Computed values

We ran r2SCAN+rVV10 with HSE06 band edges on Fm-3m PbSe(100) on C2/m As2Te3(201), fit 2 and found that its valence-band offset (PbSe minus As₂Te₃) is 0.429 eV and its conduction-band offset (PbSe minus As₂Te₃) is 0.0749 eV.
When a F_{O} center in BaAgP₃O₉ (P2₁2₁2₁, #19) (site 4a at 0.12 0.8 0.89) is calculated with HSE, the transition level (+/−) above E_v is 2.76 eV and the transition level (+/−) below E_c is 2.37 eV.
When Cu₂ZnSiTe₂S₂ (Fmm2, #42) is calculated with r²SCAN, the frequency of the strongest IR mode is 417 cm-1, the intensity of the strongest IR band is 611 km/mol, the ΣI_IR is 1981 km/mol and the ω_LO,max is 444 cm-1.
When Ca₂WSe₅ (C2, #5) is calculated with GGA-PBEsol (remark: doubtful), the total (electronic + ionic) dielectric constant is 25.2.
We ran r²SCAN on Ba₃Fe₂O₅Te (P4/mmm, #123) (at 300 K) and found that its single-grain lattice thermal conductivity κ_l (a axis, 100 nm grain) is 2.6 W m-1 K-1, its intragranular κ_lat along the b axis (grain size 100 nm) is 2.6 W m-1 K-1 and its intragrain lattice thermal conductivity along c for a grain size of 100 nm is 1.3 W m-1 K-1.
When SmDyCF₂ (P3m1, #156) is calculated with r2SCAN shifted to the HSE06 gap (remark: 4f levels left out), the calculated absorption threshold measured from the band-gap energy is 0.12 eV, the optical absorption edge at 10 μm⁻¹ (direct transitions only) is 2.08 eV, the 589 nm absorption coefficient due to k-conserving transitions is 11 per μm and the ideal solar cell efficiency for a 0.5 μm thick absorber with direct absorption only is 22.5 %.
We ran GW (G₀W₀@r2SCAN) on divanadium pentoxide (V₂O₅) (Cc, #9) and found that its calculated smallest valence-to-conduction band separation at the same k-point is 3.25 eV, its QP renormalization factor Z_VBM is 0.70 and its Z_CBM is 0.71. Measurements on V2O5 (Pmmn) find a smallest direct gap of 2.3 eV (powder, diffuse reflectance).
When LaGa₂ (P6/mmm, #191) is calculated with PET-OMat-S (machine-learned potential), the minimum optical phonon frequency ω_min at the Γ point (imaginary modes negative) is 49.22 cm-1.
We ran r²SCAN on the (101) facet of Ta₂SiO₆ (P4₂/mnm, #136) and found that its surface energy σ is 1.59 J/m^2.
We ran r²SCAN on HfPdSn (P63mc) and found that its N(E_F) is 0.19 per eV per atom.
We ran r²SCAN on MgRuNbO₆ (P4₂nm, #102) and found that its Ru NQCC (absolute value) is 17.0 MHz, its highest Ru NQR frequency is 4.68 MHz, its V_zz at the Nb nucleus is -2.24 ×10²¹ V/m², its EFG asymmetry (Nb) is 0.57, its Nb NQCC (absolute value) is 17.3 MHz and its highest Nb NQR frequency is 2.81 MHz.
When holes in Ag₆TaVS₈ (P4̄m2, #115) is calculated with HSE06 + SOC, the Seebeck coefficient α for a doping density of 1e+18/cm³ at 600 K is 682 uV/K, the Seebeck coefficient α for a doping density of 1e+19/cm³ at 600 K is 484 uV/K, the Seebeck coefficient α for a doping density of 1e+20/cm³ at 600 K is 292 uV/K and the Seebeck coefficient α for a doping density of 1e+21/cm³ at 600 K is 118 uV/K.
When the 189Os Mössbauer spectrum of Tl₃AcOs₂O₉ (P3̄m1, #164) is calculated with r²SCAN, the δ(Os) relative to the ¹⁸⁹Ir source is -0.68 mm/s.
We ran r2SCAN+rVV10 on AgIn₃Sb₂Te₂ (P4̄m2, #115) and found that its 1D u_rms(Ag) at 0 K is 0.055 Å, its 1D u_rms(In) at 0 K is 0.044 Å, its 1D u_rms(Sb) at 0 K is 0.041 Å and its 1D u_rms(Te) at 0 K is 0.043 Å.
When Fr2LiCrF6 (P-3m1) is calculated with r2SCAN+U, the Θ_CW is -0.36 K.
When YMg2Rh2 (P4/mbm) is calculated with r²SCAN, the Y 4d projected DOS at the Fermi level (states/eV per Y atom) is 0.46 and the Rh 4d projected DOS at the Fermi level (states/eV per Rh atom) is 0.21.